Computed values

DFT (r2SCAN) predicts that F4K2O2W (#12) has a calculated band-gap energy of 2.87 eV.

HSEsol predicts that Si8W (#139) (at the lattice parameters of WAl8) has a calculated band-gap energy of 0.00 eV.

hybrid DFT (HSE06) gives BaCrO3 (#20) a calculated band-gap energy of 1.99 eV.

DFT (r2SCAN) gives Cs2KO4Ru (#82) a calculated band-gap energy of 1.07 eV.

DFT (r2SCAN) gives Ga5Rh6Zr (#65) a calculated band-gap energy of 0.00 eV.

PBEsol+DMFT predicts that Ge2PdPt (#31) ((001) plane strained biaxially by +1.5%) has a calculated band-gap energy of 0.00 eV.

hybrid DFT (HSE06) predicts that C3H11ClNOP (#2) has a calculated band-gap energy of 6.59 eV.

r2SCAN+rVV10 predicts that ClNiSe2 (#12) has a calculated band-gap energy of 0.00 eV.

DFT (r2SCAN) predicts that La6Zn5 (#71) has a calculated band-gap energy of 0.00 eV.

hybrid DFT (HSE06) gives AgCd2GaO4 (I-42m) a calculated band-gap energy of 1.09 eV.

optB88-vdW predicts that H8PbSr2 (#12) has a calculated band-gap energy of 1.23 eV.

r2SCAN+rVV10 predicts that C4H5N2SCl (#63) has a calculated band-gap energy of 2.20 eV.

Hartree-Fock predicts that CBiO3 (R-3m) has a calculated band-gap energy of 7.94 eV.

HISS gives Lu3ScB8 (P6/mmm) a calculated band-gap energy of 0.00 eV.

DFT (r2SCAN) gives NaSeO2Cl (P21/m) a calculated band-gap energy of 2.69 eV.

r2SCAN+U predicts that Na2CuFeF7 (Cc) has a calculated band-gap energy of 1.07 eV.

DFT (r2SCAN) gives RbGa3 (I-4m2) a calculated band-gap energy of 0.43 eV.

hybrid DFT (HSE06) gives Br6In2V (#146) a calculated band-gap energy of 2.65 eV.

DFT-PBEsol predicts that Mo3W (Pm-3n) has a calculated band-gap energy of 0.00 eV.

hybrid DFT (HSE06) predicts that BaPb3S4 (#65) (ε_[010] = +1.6%, uniaxial) has a calculated band-gap energy of 1.42 eV.

hybrid DFT (HSE06) gives ordered Ga0.25Al0.75N (#166) a calculated band-gap energy of 4.56 eV. Experimentally, Ga0.25Al0.75N (alloy, wurtzite, P63mc) has a band gap of 5.25 eV (film, 300 K, deep-UV photoluminescence).

DD-r2SCANH gives neodymium oxysulfide (#164) (remark: 4f levels left out) a calculated band-gap energy of 4.59 eV. When it is measured, the band gap is 4.28 eV (optical band gap).

DFT-PBEsol gives CaNbO6V (#8) (+4.5% [010]/[100] shear strain) a calculated band-gap energy of 2.55 eV.

DFT-PBEsol gives Nb3Ru5Ni4 (Pmmm) (-1% biaxial strain in the (100) plane) a calculated band-gap energy of 0.00 eV.